Calculated properties

## ErCuPb (P63mc)
HSE results
remark: 4f levels left out
computed energy band gap: 0.00 eV

## C15 Cr2Ti
LDA results
cell volume per atom: 12.6 Å³/atom
measured: Cr2Ti (P63/mmc): volume 14.05 Å³/atom (diffraction)

## CeNa2SrTe4 (P2/m)
r2SCAN + SOC results
VB spin splitting: 0.00 meV
VB spin-splitting coefficient α: 0.00 eV Å
conduction-band spin splitting Δ_c: 0.00 meV
spin-splitting parameter α of the conduction band: 0.00 eV Å

## scandium vanadate (ScVO4) (P2/c)
PET-MAD-S 1.6+D3(BJ) (machine-learned potential) results
cell volume per atom: 10.1 Å³/atom
measured: ScVO4 (I41/amd): volume 11.72 Å³/atom (diffraction)

## K2O12RuW3 (R-3m)
r²SCAN results
electron effective mass in the ab plane: 2.7 m_0
conduction-band effective mass along c: 1.1 m_0

## RbBa(BF4)F2 (P1)
r²SCAN results
DOS effective mass m_d* of the conduction band: 0.61 m_0
effective density of states at the conduction band edge at 300 K: 1.2e+19 per cm³
energy difference between the first and second conduction bands: 1.58 eV
hole effective mass m_h*: 8.1 m_0
hole density-of-states effective mass: 10 m_0
hole effective density of states (Nv) at 300 K: 8.2e+20 per cm³

## Ag5PS4Te2 (Amm2), hole-type charge carriers
HSE06 + SOC results
thermopower S with 1e+18 carriers/cm³ at 900 K: -29 μV/K
thermopower S with 1e+19 carriers/cm³ at 900 K: -19 μV/K
thermopower S with 1e+20 carriers/cm³ at 900 K: 74 μV/K
thermopower S with 1e+21 carriers/cm³ at 900 K: 69 μV/K

## Cr2O6Pd (Pnnm)
r2SCAN+U results
stiffness matrix element C11: 179 GPa
stiffness matrix element C12: 94.4 GPa
stiffness matrix element C13: 145 GPa
stiffness matrix element C22: 372 GPa
stiffness matrix element C23: 117 GPa
stiffness matrix element C33: 366 GPa

## O4PSn2 (C2)
r2SCAN+rVV10 results
remark: elastically unstable
stiffness matrix element C46: 5.6 GPa

## Hf3Au2Al4 (C2/m)
r²SCAN results
5d orbital population per Hf atom (occupied states): 3.2
Hf 5d-band center vs. E_F (occupied states): -2.38 eV
5d orbital population per Au atom (occupied states): 9.5
Au 5d-band center vs. E_F (occupied states): -5.79 eV
3p orbital population per Al atom (occupied states): 2.4
Al 3p-band center vs. E_F (occupied states): -3.49 eV

## ScIn2VO6 (R3)
r2SCAN+U results
cell volume per atom: 11.8 Å³/atom

## AlAs3BGa (Cm)
GGA-PBEsol results
polycrystalline longitudinal sound velocity: 5.791 km s⁻¹
transverse wave speed c_T in a polycrystalline solid: 3.396 km s⁻¹
Debye temperature from elastic constants: 416.9 K